Computed values

When Th (Fm-3m) is measured, the Sommerfeld coefficient is 4.3 mJ/(mol K²) (α). Th [Fm-3m] was studied in DFT (r2SCAN), where its relative variation of the superconducting energy gap Δ equals 33 %, its λ_L equals 35 nm, its coherence length in the superconducting state equals 380 nm, its Sommerfeld constant γ including the electron-phonon factor (1 + λ) equals 4.6 mJ/(K² mol of formula units), its density of states at the Fermi level for both spins equals 1.20 per eV per atom and its plasma frequency ω_p equals 7.3 eV. As measured, Nb (Im-3m) has a Sommerfeld coefficient of 7.79 mJ/(mol K²) (bcc) and a plasma energy of 7.91 eV (from infrared Drude fit, optical). Within DFT (r2SCAN), niobium is found to have a relative variation of the superconducting energy gap Δ of 22 %, a λ_L of 34 nm, a coherence length in the superconducting state of 16 nm, a Sommerfeld constant γ including the electron-phonon factor (1 + λ) of 8.5 mJ/(K² mol of formula units), a density of states at the Fermi level for both spins of 1.39 per eV per atom and a plasma frequency ω_p of 9.3 eV. In the lab, V (Im-3m) shows a Sommerfeld coefficient of 9.26 mJ/(mol K²) (low-temperature calorimetry) and a plasma energy of 5.16 eV (Drude fit by eye to infrared optical constants). vanadium [Im-3m] was studied in DFT (r2SCAN), where its relative variation of the superconducting energy gap Δ equals 11 %, its λ_L equals 40 nm, its coherence length in the superconducting state equals 6.9 nm, its Sommerfeld constant γ including the electron-phonon factor (1 + λ) equals 11 mJ/(K² mol of formula units), its density of states at the Fermi level for both spins equals 1.65 per eV per atom and its plasma frequency ω_p equals 8.2 eV. In the lab, In (I4/mmm) shows a Sommerfeld coefficient of 1.672 mJ/(mol K²) and a plasma energy of 10.9 eV (unrestricted Drude plus two-Lorentz fit). face-centered tetragonal indium was studied in DFT (r2SCAN), where its relative variation of the superconducting energy gap Δ equals 36 %, its λ_L equals 27 nm, its coherence length in the superconducting state equals 230 nm, its Sommerfeld constant γ including the electron-phonon factor (1 + λ) equals 2.0 mJ/(K² mol of formula units), its density of states at the Fermi level for both spins equals 0.40 per eV per atom and its plasma frequency ω_p equals 10.6 eV.